Simulation summary

Zn<sub>2</sub>NF (space group #26) was studied in r2SCAN+rVV10, where its volume equals 12.8 Å³ per atom. Within GGA-PBEsol, HfNbC<sub>2</sub> (space group #123) is found to have a density of states within about 0.4 eV of the Fermi level of 0.292 states/eV per atom, a shear modulus (Hill average) of 207.1 GPa, a Young's modulus (Hill average) of 501.2 GPa, a highest zone-centre vibration of the computed cell of 629.4 cm⁻¹, a Poisson's ratio (Hill average) of 0.210 and a longitudinal speed of sound in a polycrystal of 7.291 km/s. CaPbTi<sub>2</sub>O<sub>6</sub> (space group #38) was studied in HSE, where its calculated least direct gap equals 3.71 eV. Within PW91, L12 TiPd<sub>3</sub> is found to have a calculated band gap of 0.00 eV. CsRhHgAs (space group #129) was studied in r²SCAN, where its calculated band gap equals 0.00 eV. Within GGA-PBEsol, NaAg<sub>2</sub> (space group #227) ((001) biaxial strain, ε = +1%) is found to have a resistivity at 300 K of 5.4 μΩ cm. Within HSE, wulfenite (PbMoO4) (space group I41/a) is found to have an energy of formation of -1.78 eV per atom. In experiments on PbMoO4 (I41/a), the formation enthalpy is -1051.9 kJ/mol (wulfenite, 298.15 K). Within RPBE energies in a Boltzmann average over cells with 0 to 3 CO, Pt/Ni/Rh(111) at 150 °C is found to have a CO coverage of 0.00 ML. AlN ((0001) biaxial strain, ε = +1%) was studied in GW (G₀W₀@PBEsol), where its calculated band gap equals 5.73 eV. In the lab, unstrained AlN (wurtzite, P63mc) shows a band gap of 6.28 eV (300 K). Within GGA-PBEsol, VNbC (space group #119) is found to have a lowest optical phonon at the zone centre (negative if imaginary) of 180.6 cm⁻¹. CsUO3Cl (space group P21/m) was studied in r2SCAN+rVV10, where its volume equals 22.3 Å³ per atom. Experimentally, CsUO3Cl (P21/m) has a volume of 22.59 Å³/atom (296 K, diffraction). Sr2NbMoO6 (space group P21/c) (element: Mo) was studied in PBEsol+U+V (U and V by linear response), where its largest moment of an atom by PBEsol+U+V equals 1.56 μB. Within HSE, YAcS3 (space group Pnma) is found to have a calculated least direct gap of 1.68 eV. Within r2SCAN, at 300 K with vibrations, Ag<sub>7</sub>Sn (space group #187) is found to have a volume at 300 K with vibrations by r2SCAN of 18.37 Å³ per atom. NbNi<sub>5</sub>Ga<sub>4</sub> (space group #129) was studied in r²SCAN, where its energy of formation equals -0.35 eV per atom. Within GGA-PBE, TaRuSi (space group Ima2) is found to have a volume of 14.8 Å³ per atom.